BaAu₂GeS₄ (011) (C222₁, no. 20), AuS termination above 3 S, from the bulk band edges
functional: HSE06
surface ionization energy: 5.81 eV

La₃Pt₄Zn₇ (C2/m, no. 12)
functional: r²SCAN
mean Bader charge (La): 1.57 e
mean Bader charge (Pt): -1.38 e
mean Bader charge (Zn): 0.12 e

Cs₂AuPS₄ (Pbcm, no. 57)
functional: r2SCAN+rVV10
band centre from the valence band top (filled shells, S 3p): -2.18 eV

Th3Au2Si4 (C2/m)
functional: r²SCAN
resistivity times mean free path along worst axis: 51.5 ×10⁻¹⁶ Ω m²

K3Na3CrBr8 (C2/m)
functional: r2SCAN+U+rVV10 shifted to the HSE06 gap
onset of direct absorption at 1 per μm: 3.00 eV
computed onset above band gap: 0.08 eV
onset of direct absorption at 10 per μm: 6.48 eV
direct absorption at 589 nm: 0.00 per μm
efficiency of an ideal solar cell 0.5 μm thick by direct absorption: 1.6 %

LuHI₂ (P6₃/mmc, no. 194), uniaxial strain ∥ [112̄0]: +1.6%
functional: HSE06+D3
remark: doubtful: the cell may not be fully relaxed
uniaxial stress, positive in tension: 1.118 GPa

Mg₂Ni₃As (R3̄m, no. 166)
functional: r²SCAN
density of states within about 0.2 eV of the Fermi level: 0.506 states/eV per atom

LaRh3Si2 (Imma)
functional: r²SCAN
remark: metallic, and in good metals electrons carry most of the heat
electronic thermal conductivity by Wiedemann Franz at 300 K: 39 W/(m K)
bulk over shear modulus: 1.88
longitudinal sound speed: 5.95 km/s
transverse sound speed: 3.32 km/s
mean sound speed: 3.70 km/s
Debye temperature: 433 K
minimum lattice thermal conductivity: 1.1 W/(m K)
measured: Debye temperature = 428 K (orthorhombic ErRh3Si2 type, ceramic, calorimetric, low-temperature specific heat)

HgC₃NH₄Br₂ (P1̄, no. 2)
functional: r2SCAN+rVV10
formation energy: -0.20 eV per atom

Li₂Pd₃O₄ (Immm, no. 71)
functional: r²SCAN
volume: 11.1 Å³ per atom

Sc₂Ti₂Sb₂N (I4/mmm, no. 139)
functional: r²SCAN
electrons per atom (filled shells, Sb 5p): 3.9
band centre from the Fermi level (filled shells, Sb 5p): -3.61 eV
electrons per atom (filled shells, N 2p): 4.2
band centre from the Fermi level (filled shells, N 2p): -5.11 eV

La₅Pt₂Ge₅ (C2/m, no. 12)
functional: r²SCAN
nearest neighbours (Pt–Ge): 2.58 Å
nearest neighbours (Ge–Ge): 2.97 Å
nearest neighbours (La–Ge): 3.06 Å
nearest neighbours (La–Pt): 3.14 Å